Simulation summary

| formula | symmetry | case | theory | result | expt. |
|---|---|---|---|---|---|
| β-germanium(IV) sulfide | - | Ge_S, site 4e at 0.33 0.03 0.8 | r2SCAN+rVV10 with HSE06 band edges | unpaired electron number in the q = +2 state 0.00; unpaired electron number in the q = 0 state 0.00; unpaired electron number in the q = -1 state 1; unpaired electron number in the q = -2 state 0.00 | - |
| V2CAs MAX phase | - | - | r²SCAN | ρ × λ (worst axis) 13.4 ×10⁻¹⁶ Ω m² | - |
| rock-salt hafnium mononitride | - | - | OFR2 | volume per atom 11 Å³ per atom | volume = 11.53 Å³/atom (diffraction) |
| Ag1 O6 Ta1 W1 | No. 146 | - | r2SCAN shifted to the HSE06 gap | zero-frequency electronic refractive index 2.29; optical dielectric constant 5.25; real refractive index (589 nm) 2.40; birefringence in the long-wavelength limit 0.085; birefringence (λ = 589 nm) 0.099; ν_d 16 | - |